crystal, symmetry, system, theory, remark, formation energy [eV per atom], experimental value
Li2Mg3Ti5O3N5F2, P4/mmm, -, r2SCAN+rVV10, -, -2.52, -
CuAuBr4, C2/c, -, r2SCAN+rVV10, -, -0.26, -
Sn3Se2S4, -, sheet, r²SCAN, -, -0.46, -
Sc2FeAl4Ge2, I4/mmm, -, MACE-MPA-0 (machine-learned potential), -, -0.54, -
Ti4Ta2WMo2, P-1, -, r²SCAN, -, -0.06, -
CdIn7, Fm-3m, -, SevenNet-l3i5 (machine-learned potential), -, 0.01, -
TaNiCo4, F-43m, -, MACE-MPA-0 (machine-learned potential), -, -0.10, -
AgZn2TlS4, I-42m, -, MACE-MPA-0 (machine-learned potential), -, -0.46, -
BaSrSn2Ge2Sb2As2, P4_2, -, HSE06, -, -0.48, -
LiAg2CeCl8, P2/m, -, r2SCAN+rVV10, -, -1.54, -
V3S5, P-1, -, r²SCAN, -, -1.15, -
PdPt2B, Pnma, -, r²SCAN, -, -0.25, -
Mg4Co5Ru3, P-6m2, -, r²SCAN, -, 0.07, -
Re3Si, Fm-3m, -, SevenNet-l3i5 (machine-learned potential), -, 0.15, Re3Si (phase not stated): formation enthalpy = -51.7 kJ/mol (298 K)
Cs2NpO4, I4/mmm, -, r2SCAN+U, -, -2.65, "formation enthalpy = -1788.1 kJ/mol, or -2.6475 eV/atom (298.15 K)"
Y4RuAg, F-43m, -, r²SCAN, -, -0.27, -
HfPtPd2, Cmcm, -, r2SCAN-L, doubtful: it includes the strain energy of another functional's geometry, -0.91, -
BaSrBe2Cl8, R-3, -, r2SCAN+rVV10, -, -2.33, -
K2ThMo3O12, C2/c, -, r²SCAN, -, -2.51, -
SrRhGa4, Pmma, -, r²SCAN, -, -0.56, -
Ba3Ac2UAs6, C2/m, -, r2SCAN+rVV10, -, -1.39, -
Al2SiO5, Pnnm, -, HSE06, -, -3.07, "formation enthalpy = -2590 kJ/mol (andalusite, 298 K, assessed for consistency with phase equilibria)"
B2 ScPt, -, -, GGA-PBEsol, -, -1.21, formation enthalpy = -209.6 kJ/mol
C12H12CdCl2N2O2, P-1, -, r2SCAN+rVV10, -, -0.27, -